Calculated properties

[DFT (PBEsol)] BaLaNO [R3m]: volume = 19 Å³/atom
[DFT-LDA] Pd2Ga3 [P-3m1]: volume = 16 Å³/atom
[DFT (r2SCAN)] Pa2FeB10 [Pbam]: volume = 10 Å³/atom
[DFT (r2SCAN)] Mg2Ag3Ga3 [Pmmm]: volume = 17 Å³/atom
[r²SCAN+rVV10] Ra3Mg2As4 [C2/m]: volume = 31 Å³/atom
[DFT (r2SCAN)] Zr2Nb3Ru [P63/mmc]: volume = 19 Å³/atom
[SevenNet-l3i5 (machine-learned potential)] AgPbTeF [P4/nmm]: volume = 24 Å³/atom
[DFT (PBEsol)] In2Se3 [R-3m], at 2 GPa: volume = 23 Å³/atom [measured: In2Se3 (R-3m) at ambient pressure: volume = 27.85 Å³/atom (diffraction)]
[DFT (r2SCAN)] Ti0.75Cr0.25Rh3 [Pm-3m], substitutionally disordered alloy: volume = 14 Å³/atom
[PET-OMat-S+D3(BJ) (machine-learned potential)] Ne [Fm-3m]: volume = 20 Å³/atom
[DFT (r2SCAN)] RhPtZn3Sn2 [P63/mmc]: volume = 18 Å³/atom
[HISS] Cu3P [Pm-3m]: volume = 21 Å³/atom [measured: Cu3P (P63cm): volume = 12.48 Å³/atom (diffraction)]
[r²SCAN+rVV10] Ba2CeCdS5 [Cmc21]: volume = 27 Å³/atom
[DFT (r2SCAN)] Ca4CuAu3 [Pmm2]: volume = 25 Å³/atom
[DFT (PBEsol)] Ni2Zn2Ge [P-3m1]: volume = 13 Å³/atom
[rVV10] C6H8N10O10 [P-1], +0.8% biaxial strain in the (010) plane: volume = 10 Å³/atom [measured: unstrained C6H8N10O10 (P-1): volume = 10.11 Å³/atom (173 K, diffraction)]
[DFT (r2SCAN)] Cu2ZrO3 [P21/c]: volume = 13 Å³/atom
[DFT (r2SCAN)] YScInGa [P4mm]: volume = 22 Å³/atom
[DFT (r2SCAN)] CaMnSi2O6 [R-3], -1% uniaxial strain along [11-20]: volume = 13 Å³/atom [measured: unstrained CaMnSi2O6 (C2/c): volume = 11.65 Å³/atom (diffraction)]
[SevenNet-l3i5 (machine-learned potential)] Ag12CuAu [Cmmm], -1% uniaxial strain along [100]: volume = 18 Å³/atom
[r²SCAN+rVV10] C18H16 [C2/c]: volume = 8 Å³/atom [measured: volume = 9.17 Å³/atom (296 K, diffraction)]
[r²SCAN+rVV10] HfInBiSe [Cmm2]: volume = 25 Å³/atom
[optB86b-vdW] VWRh6 [P4/mmm]: volume = 14 Å³/atom
[DFT (r2SCAN)] Ca3Ge4 [Immm]: volume = 24 Å³/atom
[DFT (r2SCAN)] Mg2Os3Si [P63/mmc]: volume = 15 Å³/atom
[DFT (r2SCAN)] half-Heusler ZrIrAs [F-43m]: volume = 19 Å³/atom
[PET-OMat-S (machine-learned potential)] W2MoNi [Fm-3m]: volume = 15 Å³/atom
[DFT (r2SCAN)] Mg4IrAgSn2 [P-6m2]: volume = 20 Å³/atom
[DFT (r2SCAN)] InCu5Sn2 [Pmm2]: volume = 16 Å³/atom
[r²SCAN+rVV10] CdIn2GeN4 [I-4]: volume = 14 Å³/atom
[SevenNet-0 (machine-learned potential)] ordered Sn3Te0.5Se0.5 [Pmm2], 2 + 2 superlattice: volume = 30 Å³/atom
[DFT (r2SCAN)] NaDyF4 [Pnma]: volume = 12 Å³/atom